Computed values

Within PBEsol, La2Ru3CoIn4 (P-4m2, #115) is found to have an atomic volume of 21.4 A^3/atom.
Within r²SCAN, MgIrGe (P4/nmm, #129) is found to have an atomic volume of 17.1 A^3/atom.
cobalt pyrovanadate (C2/m, #12) was studied in r2SCAN+U, where its atomic volume equals 12.0 A^3/atom. As measured, Co2V2O7 (P21/c) has a volume of 11.71 Å³/atom (diffraction).
Within vdW-DF-cx, SnSc2Te4 (R-3m) is found to have an atomic volume of 31.8 A^3/atom.